cubic Nb3 Pd1 in Pm-3n, no. 223; PBEsol; αV/3 (300 K) 6.617 10⁻⁶/K; Grüneisen constant γ at room temperature 1.663; Cp at room temperature 99.36 J/(mol K); third-law entropy at 298.15 K 142.76 J/(mol K)
post-perovskite CaRuO3; PBEsol (remark: doubtful: a missing or small moment may come from starting with too little spin, or none); αV/3 (300 K) 8.732 10⁻⁶/K; Grüneisen constant γ at room temperature 1.492; Cp at room temperature 102.15 J/(mol K); third-law entropy at 298.15 K 96.00 J/(mol K)
WC-type VN; PET-OMAD-S (machine-learned potential); αV/3 (300 K) 5.531 10⁻⁶/K; Grüneisen constant γ at room temperature 1.526; Cp at room temperature 33.68 J/(mol K); third-law entropy at 298.15 K 21.74 J/(mol K) [lab value: VN (Fm-3m): linear thermal expansion coefficient = 9.7 10⁻⁶/K (298 to 1000 K, lattice parameters against temperature), heat capacity = 38 J/(mol K) (298.16 K, low-temperature calorimetry); VN (cubic, Fm-3m): standard entropy = 37 J/(mol K)]
orthorhombic B4 Fe1 in Pnnm, no. 58; PET-OMAD-S (machine-learned potential); αV/3 (300 K) 6.821 10⁻⁶/K; Grüneisen constant γ at room temperature 1.444; Cp at room temperature 76.80 J/(mol K); third-law entropy at 298.15 K 51.60 J/(mol K)
orthorhombic Ge1 O4 Ti1 in Cmmm, no. 65; r2SCAN; αV/3 (300 K) 5.448 10⁻⁶/K; Grüneisen constant γ at room temperature 1.306; Cp at room temperature 106.98 J/(mol K); third-law entropy at 298.15 K 88.02 J/(mol K)
orthorhombic Ge1 Hf1 Pd1 in Pnma, no. 62; r2SCAN; αV/3 (300 K) 9.323 10⁻⁶/K; Grüneisen constant γ at room temperature 2.025; Cp at room temperature 72.30 J/(mol K); third-law entropy at 298.15 K 104.76 J/(mol K)
zinc-blende TiN; LDA; αV/3 (300 K) 2.930 10⁻⁶/K; Grüneisen constant γ at room temperature 0.756; Cp at room temperature 36.88 J/(mol K); third-law entropy at 298.15 K 32.24 J/(mol K) [lab value: TiN (B1-NaCl, Fm-3m): linear thermal expansion coefficient = 9.4 10⁻⁶/K; TiN (Fm-3m): heat capacity = 36.2 J/(mol K), standard entropy = 30.29 J/(mol K) (298 K)]
tetragonal Mg1 Pt2 Sb2 Y1 in P-4m2, no. 115; r2SCAN; αV/3 (300 K) 10.93 10⁻⁶/K; Grüneisen constant γ at room temperature 1.934; Cp at room temperature 147.66 J/(mol K); third-law entropy at 298.15 K 231.36 J/(mol K)
orthorhombic O1 Pd2 S1 in Fmmm, no. 69; PET-OMAD-S (machine-learned potential); αV/3 (300 K) 9.574 10⁻⁶/K; Grüneisen constant γ at room temperature 1.288; Cp at room temperature 85.56 J/(mol K); third-law entropy at 298.15 K 103.64 J/(mol K)
cubic Rh1 Si2 in Fm-3m, no. 225; r2SCAN; αV/3 (300 K) 7.935 10⁻⁶/K; Grüneisen constant γ at room temperature 1.664; Cp at room temperature 67.65 J/(mol K); third-law entropy at 298.15 K 77.94 J/(mol K)
A15 Mo3Sn; r2SCAN; αV/3 (300 K) 6.485 10⁻⁶/K; Grüneisen constant γ at room temperature 1.890; Cp at room temperature 95.88 J/(mol K); third-law entropy at 298.15 K 122.20 J/(mol K)
tetragonal Ni1 Pd2 Sn1 in P4/mmm, no. 123; r2SCAN; αV/3 (300 K) 13.21 10⁻⁶/K; Grüneisen constant γ at room temperature 2.552; Cp at room temperature 99.80 J/(mol K); third-law entropy at 298.15 K 148.36 J/(mol K)
AlB2-type YB2 in P6/mmm; PBEsol; αV/3 (300 K) 5.902 10⁻⁶/K; Grüneisen constant γ at room temperature 1.202; Cp at room temperature 54.75 J/(mol K); third-law entropy at 298.15 K 45.99 J/(mol K) [lab value: linear thermal expansion coefficient = 8.5 10⁻⁶/K (along c, 300 to 900 K)]
rock-salt GaN; PBEsol; αV/3 (300 K) 13.54 10⁻⁶/K; Grüneisen constant γ at room temperature 2.645; Cp at room temperature 41.64 J/(mol K); third-law entropy at 298.15 K 40.54 J/(mol K) [lab value: GaN (P63mc): heat capacity = 35.4 J/(mol K) (single crystal, 298 K, DSC), standard entropy = 36.5 J/(mol K) (powder, 298 K, heat-capacity calorimetry); GaN (hexagonal, P63mc): linear thermal expansion coefficient = 5.59 10⁻⁶/K]
monoclinic Al1 Ga3 N4 in Cm, no. 8; PBEsol; αV/3 (300 K) 3.492 10⁻⁶/K; Grüneisen constant γ at room temperature 0.787; Cp at room temperature 137.76 J/(mol K); third-law entropy at 298.15 K 120.00 J/(mol K)
tetragonal Pd1 S1 in P42/mmc, no. 131; PBEsol; αV/3 (300 K) 3.404 10⁻⁶/K; Grüneisen constant γ at room temperature 0.549; Cp at room temperature 43.78 J/(mol K); third-law entropy at 298.15 K 56.04 J/(mol K) [lab value: Pd1 S1 (P42/m): heat capacity = 43.64 J/(mol K) (298.15 K, adiabatic), standard entropy = 46 J/(mol K) (298 K)]